DFT results

Q: What does r²SCAN+rVV10 give for amorphous In2O3-SiO2-WO3 (molar ratio 70.9:17.1:12) (remark: a learned potential made the glass)?
A: The harmonic lattice specific heat C_V at 100 K is 0.167 J/(g K), the harmonic lattice specific heat C_V at 150 K is 0.240 J/(g K), the harmonic lattice specific heat C_V at 200 K is 0.296 J/(g K), the harmonic lattice specific heat C_V at 250 K is 0.338 J/(g K), the harmonic lattice specific heat C_V at 300 K is 0.368 J/(g K) and the harmonic lattice specific heat C_V at 400 K is 0.408 J/(g K).

Task: estimate the HSE06 with spin–orbit coupling result for conduction electrons in CaCuScSeTe2 (space group Cmcm).
Answer: Seebeck coefficient α for a doping density of 1e+18/cm³ at 900 K -484 μV K⁻¹, Seebeck coefficient α for a doping density of 1e+19/cm³ at 900 K -383 μV K⁻¹, Seebeck coefficient α for a doping density of 1e+20/cm³ at 900 K -201 μV K⁻¹ and Seebeck coefficient α for a doping density of 1e+21/cm³ at 900 K -76 μV K⁻¹

Q: What does r²SCAN+rVV10 give for Ag2HgSiSe3S (space group Cm)?
A: The second-order elastic constant C44 is 15.2 GPa, the second-order elastic constant C55 is 18.2 GPa, the second-order elastic constant C66 is 7.8 GPa, the second-order elastic constant C15 is 2.2 GPa, the second-order elastic constant C25 is 2.9 GPa and the second-order elastic constant C35 is 2.3 GPa.

Q: What does r²SCAN+rVV10 give for amorphous PbO–TeO2 (40 mol% PbO, 60 mol% TeO2) (remark: a learned potential made the glass)?
A: The density is 6.663 g cm⁻³, the elastic modulus (E) is 30.181 GPa, the average cation coordination number is 4.574, the mean nearest-neighbour bond distance is 2.238 angstrom and the formation energy per atom (E_form) is -1.199 eV/atom.

Q: What does r²SCAN shifted to the HSE06 gap give for Lu(CH3ON)2(HCO2)3 (space group C2)?
A: The direct absorption edge (α = 1 μm⁻¹) is 6.46 eV, the calculated E_onset − E_g is 0.09 eV, the direct absorption edge (α = 10 μm⁻¹) is 6.78 eV, the coefficient of direct absorption for 589 nm light is 0.00 per μm and the ideal solar cell efficiency for a 0.5 μm thick absorber with direct absorption only is 0.0 %.

Task: estimate the r²SCAN result for N on As's site next to Si on Ga's site in zinc-blende GaAs (space group F-43m).
Answer: binding energy (energy released on pairing) for N(As)^{×} + Si(Ga)^{•} → (N(As)–Si(Ga))^{•} -0.08 eV

Q: What does HSE give for boron nitride (space group Fmm2)?
A: The calculated direct gap E_g^dir is 5.92 eV and the calculated electronic band gap E_g with SOC included is 4.68 eV.
Experiment gives BN (hexagonal (h-BN), P63/mmc) a smallest direct gap of 6.4 eV (film, 300 K, photocurrent spectroscopy). Experiment gives BN (phase not stated) a band gap of 6.4 eV (300 K, indirect).

Q: What does r²SCAN give for TaAu3Zn2 intermetallic (space group P4/mmm)?
A: The phonon contribution to the basal-plane electrical resistivity at 300 K is 10.19 μΩ-cm, the phonon-limited electrical resistivity ρ_c at 300 K is 19.85 μΩ-cm, the electron-phonon coupling constant λ is 0.444 and the electron MFP at 300 K is 8.914 nm.

Q: What does PBEsol+DMFT give for VRuCoPd intermetallic (space group Pmmm)?
A: The maximum dynamically screened moment of a d shell in the paramagnetic state is 0.532 Bohr magnetons, the instantaneous d-shell moment (maximum over sites) is 1.876 Bohr magnetons and the quasiparticle mass enhancement is 1.599.

Task: estimate the r²SCAN result for LiHg2AlSe4 (space group I-4) (+3% biaxial strain in the (110) plane).
Answer: softest optical mode frequency at q = 0 (negative if unstable) 26.16 cm⁻¹

Task: estimate the HSE06+D3(BJ) result for Hf2TiTe6 (hafnium titanium telluride) (space group P-31m).
Answer: calculated bandgap 0.0 eV

Task: estimate the r²SCAN result for Ni3IrSi2 (nickel iridium silicide) (space group Pmc21).
Answer: Ni 3d electron count per atom (filled states) 8.9, occupied Ni 3d band center relative to the Fermi level -2.35 eV, Ir 5d electron count per atom (filled states) 8.2, occupied Ir 5d band center relative to the Fermi level -3.73 eV, Si 3p electron count per atom (filled states) 3.0 and occupied Si 3p band center relative to the Fermi level -5.11 eV

Task: estimate the r²SCAN result for Y3Ir2PtZn3 intermetallic (space group P-62m).
Answer: ε″ (interband, 0.5 eV) 56, ε″ (interband, 0.75 eV) 59, ε″ (interband, 1 eV) 37, ε″ (interband, 1.25 eV) 39, ε″ (interband, 1.5 eV) 37 and ε″ (interband, 2 eV) 18

Task: estimate the r²SCAN+rVV10 result for Cs2VSe3 (cesium vanadium selenide) (space group Cmcm).
Answer: absolute value of eQV_zz/h at the vanadium nucleus 10.3 MHz and highest V NQR frequency 2.20 MHz

Q: What does r²SCAN give for FePd6Cu intermetallic (space group P4/mmm)?
A: The minimum Fe–Pd interatomic distance is 2.71 angstrom, the shortest Pd–Pd bond length is 2.71 angstrom and the minimum Pd–Cu interatomic distance is 2.73 angstrom.

Q: What does r²SCAN and r²SCAN+rVV10 give for BaPTe3 (space group P21/c)?
A: The frequency of the highest polar LO mode is 380 cm⁻¹.